Simulation summary

PBEsol predicts that Pt10SeS7 (P1) has a ΔE_f of -0.38 eV atom⁻¹. r2SCAN+rVV10 with HSE06 band edges gives a selenium dopant on an iodine site in TaTe4I (P-1) (in equilibrium with the competing phases the host would decompose into) a formation energy (E_F = E_g/2) of 1.22 eV. HSE06 gives Sr2MnTeO6 (P2_1/c) a calculated band-gap energy of 2.57 eV. r2SCAN+rVV10 with HSE06 band edges predicts that a silicon vacancy in Cu2MgSiTe3S (Cm) has an unpaired-electron count n_unp at a net charge of +2 of 0.00, an unpaired-electron count n_unp at a net charge of -1 of 1 and an unpaired-electron count n_unp at a net charge of -3 of 1. r2SCAN gives TiNb4Al (P2_1/m) a d_NN(Nb–Nb) of 2.73 Å and a shortest Ti–Al bond length of 2.78 Å. r2SCAN gives Zr2W2C3 (C2/m) a reflectance (λ = 450 nm) of 47 %, a reflectance (λ = 550 nm) of 50 %, a reflectance (λ = 633 nm) of 48 % and a reflectance (λ = 650 nm) of 49 %. r2SCAN gives Be3PbS3Se (P3m1) (remark: without LO-TO splitting) a highest phonon wavenumber at q = 0 (without LO–TO splitting) of 534 cm⁻¹. PBEsol+SOC gives NiZnSb (F-43m) a λ_e-ph of 0.31, a percentage of the electron-phonon coupling constant λ from the three lowest branches of 46 %, a T_c of 0.00 K, an anisotropic T_c of 0.00 K, an electronic heat capacity coefficient renormalised by electron-phonon coupling of 3.4 mJ/(K² mol of formula units) and a N(E_F) for both spins of 0.37 per eV per atom. r2SCAN gives Ca3Pt2Zn3 (Pnma) a plasma frequency ω_p of 2.31 eV, an rms electron group velocity at E_F of 3.43 ×10⁵ m/s, a λ × ρ_0 of 33.8 ×10⁻¹⁶ Ω m², a smallest intraband plasma frequency of 1.97 eV, a highest plasma frequency ω_p in any direction of 2.49 eV and a product of resistivity and electron mean free path along the most favourable axis of 29.5 ×10⁻¹⁶ Ω m². r2SCAN gives Ba3Hf2ZrO9 (P-3m1) an ω_LO,max of 791 cm⁻¹. r2SCAN predicts that V3Mn (P4/mmm) has a lowest ω_opt(Γ) (< 0 if imaginary) of 190.6 cm⁻¹. r2SCAN predicts that MoRu3Os4 (P-6m2) has a density ρ of 17.21 g cm⁻³, an E_hull (compound itself excluded from the hull) of -3 meV/atom, an E_coh per atom of 7.17 eV atom⁻¹ and a Fermi-level density of states of 0.67 per eV per atom. r2SCAN predicts that CoPTe (Pmn2_1) has an atomic volume of 17.1 Å³ per atom. r2SCAN gives Y2Pt (Pnma) a B_0 of 74 GPa. r2SCAN gives LaInGa (P3m1) an average Bader volume per La atom of 25.3 Å^3, an average Bader volume per In atom of 29.6 Å^3 and an average Bader volume per Ga atom of 25.9 Å^3. r2SCAN predicts that Li8Zn2Ge3 (R-3c) has a shear modulus of 38.8 GPa, a Young modulus of 88.6 GPa, a Poisson coefficient of 0.14, a density ρ of 3.42 g cm⁻³, a bulk modulus of 40.1 GPa and a universal anisotropy index A^U of 0.63. PBE gives Li2Mo2O5(SeO3)2 (Pmn2_1) a calculated smallest direct band-gap energy E_g,dir of 2.37 eV. r2SCAN+SOC predicts that A15 V3Sn (biaxially strained by -0.5% in the (111) plane) has an atomic volume of 15.0 Å³ per atom. In experiments on unstrained V3Sn (Pm-3n), the volume is 15.39 Å³/atom (diffraction). r2SCAN predicts that LaGd(PO4)2 (I-4m2) has a distance to the convex hull of 35 meV/atom, an E_coh per atom of 6.36 eV atom⁻¹ and a density ρ of 5.13 g cm⁻³. MACE-MPA-0 (machine-learned potential) predicts that Zn substituting for Al (site 2 of 3) in In2Al3P3As2 (Imm2) (1 in 15) has a ΔE_sub of 0.73 eV. r2SCAN gives Ba3SrO4 (Pm-3m) (sheared by +3% between the [110] and [001] axes) a lowest ω_opt(Γ) (< 0 if imaginary) of -82.73 cm⁻¹, a mean clamped-ion dielectric constant of 3.803 and an orientationally averaged refractive index in the long-wavelength limit of 1.950. r2SCAN+U gives CsFe(SO4)2 (P-3) a linear pressure coefficient of E_g of 35.4 meV/GPa, a calculated band-gap deformation potential dE_g/d ln V of -0.99 eV, a calculated direct band gap deformation potential ∂E_g,dir/∂ln V of -0.99 eV, a logarithmic derivative of the magnetic moment with respect to volume of 0.00 and a bulk modulus of 28.1 GPa. r2SCAN+U gives Bi2CuMnO6 (C2) a hole effective mass at 4 degrees from the crystallographic c direction of 1.0 m₀, a m_h* (∥ b) of 1.1 m₀ and a hole effective mass at 4° from the normal to the bc plane of 2.3 m₀. r2SCAN predicts that Ca5Ga6O14 (Cmc2_1) has a r.m.s. amplitude of vibration of calcium parallel to the a axis at 298 K of 0.102 Å, a Ca rms displacement from equilibrium along b, ⟨u_b²⟩^(1/2), at 298 K of 0.093 Å, an rms displacement of Ca along c at 298 K of 0.087 Å, a r.m.s. amplitude of vibration of gallium parallel to the a axis at 298 K of 0.077 Å, a Ga rms displacement from equilibrium along b, ⟨u_b²⟩^(1/2), at 298 K of 0.075 Å and an rms displacement of Ga along c at 298 K of 0.072 Å.